Computed values

Compound; Space group; Case; Theory; Result; observed
CuAlF4; No. 215; at a pressure of 2 GPa; GW (G0W0 from LDA); calculated smallest valence-to-conduction band gap at the same k-point 4.207 eV; -
KNa2Au3SbP; No. 160; (0001)-plane biaxial strain: +1.6%, cell clamped out of plane; SOGGA11-X; calculated smallest valence-to-conduction band gap at the same k-point 2.548 eV; -
Hg2Cd4S3Se3; No. 156; (0001) biaxial strain, ε = +1.6%; HSE06; "calculated smallest valence-to-conduction band gap at the same k-point 0.956 eV; strain energy 3.749 meV atom⁻¹; average of the two in-plane principal stresses (tension taken as positive) 1.470 GPa"; -
In2GaAl2P5; No. 119; under +2.25% shear between [110] and [001]; RS-DDH; calculated smallest valence-to-conduction band gap at the same k-point 2.168 eV; -
LiTaIrAl; No. 216; -; LDA; calculated smallest valence-to-conduction band gap at the same k-point 1.237 eV; -
K2S3; No. 36; +2.4% strain along [100], no Poisson relaxation; HSE06; calculated smallest valence-to-conduction band gap at the same k-point 2.314 eV; -
CsO3I; No. 160; -; PBEsol; calculated smallest valence-to-conduction band gap at the same k-point 2.363 eV; band gap = 4.2 eV (powder)
C4H4N8; No. 14; at a pressure of 1 GPa; DD-RSH-CAM; calculated smallest valence-to-conduction band gap at the same k-point 5.019 eV; -
zinc-blende SiGe; No. 216; at a pressure of 4.5 GPa; HSE06; calculated smallest valence-to-conduction band gap at the same k-point 3.167 eV; -
ScCuSe2; No. 113; -; evGW0@r2SCAN; calculated smallest valence-to-conduction band gap at the same k-point 1.751 eV; -
GaAl2N3; No. 129; at a pressure of 10 GPa; HSE06; calculated smallest valence-to-conduction band gap at the same k-point 4.200 eV; GaAl2N3 (alloy, P63mc): band gap = 4.87 eV (film, optical transmittance and reflectance)
Ag4OBrI; I4mm; -; HSE06; calculated smallest valence-to-conduction band gap at the same k-point 2.562 eV; -
rhombohedral LaAlO3; -; -; QSGW; calculated smallest valence-to-conduction band gap at the same k-point 6.425 eV; band gap = 5.6 eV (perovskite)
La2YCu3O6; No. 12; (001)-plane biaxial strain: +3%, cell clamped out of plane; HSE06; calculated smallest valence-to-conduction band gap at the same k-point 3.945 eV; -
Cu2ZnSnS4; No. 121; ε_[100] = +3%, uniaxial; r2SCAN0; calculated smallest valence-to-conduction band gap at the same k-point 1.940 eV; -
Sn2SSe3; No. 5; -; optB88-vdW; calculated smallest valence-to-conduction band gap at the same k-point 1.340 eV; -